Crystal & Space group & Functional & Remark & Result & observed \\
\hline
amorphous Nb$_{0.31}$Hf$_{0.3}$La$_{0.26}$Y$_{0.13}$O$_{1.96}$ & - & r2SCAN+rVV10 & a learned potential made the glass & dens. 6.574 g/cm³; Young's modulus E 98.951 GPa; average coordination number of the cations 6.546; average bond length 2.223 Å; formation energy E$_f$ -3.503 eV/atom & - \\
Ba$_2$CuF$_6$ & I4/mmm, no. 139 & r²SCAN & - & Pugh's ductility index (B/G) 2.40; v$_l$ 4.34 km s⁻¹; shear sound velocity 2.24 km s⁻¹; Debye velocity 2.51 km s⁻¹; Debye characteristic temperature 304 K; minimum phonon thermal conductivity 0.81 W m⁻¹ K⁻¹ & - \\
C$_{10}$H$_{10}$Br$_6$N$_2$O$_2$U & P$\bar{1}$, no. 2 & r2SCAN+rVV10 & - & stiffness coefficient c$_{24}$ -5.8 GPa; stiffness coefficient c$_{25}$ 1.8 GPa; stiffness coefficient c$_{26}$ -3.0 GPa; stiffness coefficient c$_{34}$ -2.7 GPa; stiffness coefficient c$_{35}$ -0.6 GPa; stiffness coefficient c$_{36}$ -2.3 GPa & - \\
CoPtBr$_6$ & R$\bar{3}$, no. 148 & r²SCAN & - & calculated band gap E$_g$ 1.0 eV & - \\
CuMnS$_2$(111) & I$\bar{4}$2d, no. 122 & r²SCAN & - & surface energy 0.6 J m⁻² & - \\
RaFe$_2$S$_3$ & Amm2, no. 38 & r²SCAN & - & splitting between the top valence band and the next same-spin band 0.01 eV & - \\
Ni5Rh3 & I-4m2 & r²SCAN & - & stiffness coefficient c$_{11}$ 311 GPa; stiffness coefficient c$_{12}$ 190 GPa; stiffness coefficient c$_{13}$ 180 GPa; stiffness coefficient c$_{33}$ 322 GPa; stiffness coefficient c$_{44}$ 143 GPa; stiffness coefficient c$_{66}$ 150 GPa & - \\
La$_2$CrO$_6$ & C2/c, no. 15 & r²SCAN & - & cell volume per atom 14 Å³/atom & volume = 14.26 Å³/atom (diffraction) \\
NbVCr & Imma & r²SCAN & - & mean interband ε″ (800–2500 nm) 38 & - \\
Zr2AsTe & P63/mmc & r²SCAN & - & calculated E$_g$ (with SOC) 0.00 eV & - \\
LaNiP & I41md & r²SCAN & - & volume-specific absorption cross-section σ$_{abs}$/V of a small sphere in H₂O (400–700 nm) 17 μm²/μm³; volume-specific absorption cross-section σ$_{abs}$/V of a small sphere in H₂O (700–1350 nm) 5.0 μm²/μm³ & - \\
Hf$_2$TiN$_2$ & C2/m, no. 12 & phonons alone in r2SCAN, at 300 K & - & r2SCAN electron mean free path at 300 K 5.7 nm & - \\